SOGGA run on Ti3Cu4 [I4/mmm], +0.75% uniaxial strain along [110] finished: N(E) within ~0.2 eV of EF = 0.545 states/eV per atom, spin polarization near EF = 3.75 %, highest spin magnetic moment among all atomic sites = 0.239 μ_B [measured: unstrained Ti3Cu4 (I4/mmm): ordered moment = 0.17 μB (single crystal, for Ti, 5 K, single-crystal neutron diffraction)]
r²SCAN+SOC run on (10-10)-oriented Hf2AlN MAX phase surface, 13.7 Å film finished: N(E) within ~0.2 eV of EF = 0.525 states/eV per atom
PBEsol run on Co2PdFe4 [I4mm] finished: N(E) within ~0.2 eV of EF = 0.738 states/eV per atom, spin polarization near EF = -28.80 %, highest spin magnetic moment among all atomic sites = 2.786 μ_B
PBEsol run on Cu5Al4 [I4/mmm] finished: N(E) within ~0.2 eV of EF = 0.338 states/eV per atom
optB88-vdW run on Pd2Ni2GeSi [P4mm] finished: N(E) within ~0.2 eV of EF = 0.158 states/eV per atom
r²SCAN+rVV10 run on TiCoSi [F-43m] finished: N(E) within ~0.2 eV of EF = 1.789 states/eV per atom, mean Fermi velocity ⟨vF⟩ = 1.625 10⁵ m/s
r2SCAN run on MnFe4Ni [Amm2], (010) surface, 4.2 Å film finished: N(E) within ~0.2 eV of EF = 0.705 states/eV per atom, spin polarization near EF = -58.35 %, highest spin magnetic moment among all atomic sites = 4.065 μ_B
HSE06 run on Ga2PBi [P3m1] finished: N(E) within ~0.2 eV of EF = 0.070 states/eV per atom
HSE06 run on SrAuSb [P-6m2] finished: N(E) within ~0.2 eV of EF = 0.176 states/eV per atom, mean Fermi velocity ⟨vF⟩ = 4.392 10⁵ m/s, shear modulus (VRH average) = 26.96 GPa, Young's modulus (Voigt–Reuss–Hill average) = 69.06 GPa, C11 = 122.4 GPa, C12 = 56.63 GPa
r2SCAN run on Pd8SeS [P-4], +1.6% uniaxial strain along [100] finished: N(E) within ~0.2 eV of EF = 0.490 states/eV per atom, ΔE vs. the undeformed cell = 1.466 meV per atom, longitudinal stress in uniaxial tension (+) or compression (−) = 1.884 GPa
PBEsol run on rock-salt HgTe [Fm-3m], at 1 GPa finished: N(E) within ~0.2 eV of EF = 0.549 states/eV per atom, mean Fermi velocity ⟨vF⟩ = 9.028 10⁵ m/s
HSE06 run on LaPdIn3 [I4mm] finished: N(E) within ~0.2 eV of EF = 0.385 states/eV per atom
PBEsol run on W4Mo [Fmmm], +2.4% uniaxial strain along [010], other dimensions held finished: N(E) within ~0.2 eV of EF = 0.509 states/eV per atom, ΔE vs. the undeformed cell = 13.45 meV per atom, longitudinal stress in uniaxial tension (+) or compression (−) = 11.34 GPa
r2SCAN run on HfAg5 [P4/mmm] finished: N(E) within ~0.2 eV of EF = 0.518 states/eV per atom
HSE06 run on SrCo2In2 [I4/mmm] finished: N(E) within ~0.2 eV of EF = 0.493 states/eV per atom, C11 = 55.22 GPa, C12 = 109.4 GPa, C13 = 61.08 GPa, C33 = 118.2 GPa, C44 = 41.37 GPa
SCAN+rVV10 run on Pd4Au4Ag, film with its surfaces parallel to the (100) planes, about 8 Å thick (on the ordered crystal's own axes), with Cu for the outermost Au finished: N(E) within ~0.2 eV of EF = 0.801 states/eV per atom
LDA (VWN) run on BaAs2 [P21/m] finished: N(E) within ~0.2 eV of EF = 0.173 states/eV per atom
vdW-DF run on PtNi3Ge2 [P-6m2] finished: N(E) within ~0.2 eV of EF = 0.628 states/eV per atom
rMS-RPBEl run on Y2Zr2Rh3 [R-3m], +1% biaxial strain in the (0001) plane finished: N(E) within ~0.2 eV of EF = 0.589 states/eV per atom
OFR2 run on MgRuIn [Amm2], -2.4% biaxial strain in the (001) plane (remark: doubtful: the average over energy may be far from the value at the Fermi level itself, and can even change the other way) finished: N(E) within ~0.2 eV of EF = 0.424 states/eV per atom
PBEsol run on molybdenum [R-3m] finished: N(E) within ~0.2 eV of EF = 1.278 states/eV per atom, mean Fermi velocity ⟨vF⟩ = 4.277 10⁵ m/s, intraband plasma frequency ωp (isotropic average) = 7.202 eV, ab-plane unscreened plasma frequency = 7.615 eV, ħω_p,c = 6.294 eV, (ρλ)_avg over directions = 5.062 10⁻¹⁶ Ω m² [measured: Mo (Im-3m): plasma energy = 7.2 eV (295 K, Drude fit), plasma energy = 5.78 eV (from infrared Drude fit, optical), product of resistivity and mean free path = 7.7 10⁻¹⁶ Ω m² (film, 295 K, by Fuchs' model, Fuchs-Sondheimer fit of resistivity against thickness)]
N12 run on Ti3Mo3RhCu [R3] finished: N(E) within ~0.2 eV of EF = 0.841 states/eV per atom
LAK run on TiW2Al5 [P4/mmm], +1% uniaxial strain along [110] finished: N(E) within ~0.2 eV of EF = 0.514 states/eV per atom
r2SCAN run on Fe3Ge [Pm-3m], spins up-up-down finished: N(E) within ~0.2 eV of EF = 0.650 states/eV per atom, mean Fermi velocity ⟨vF⟩ = 2.826 10⁵ m/s, spin polarization near EF = 5.04 %, highest spin magnetic moment among all atomic sites = 2.774 μ_B [measured: Fe3Ge (Pm-3m): ordered moment = 2.2 μB (for Fe, magnetization and Mossbauer spectroscopy)]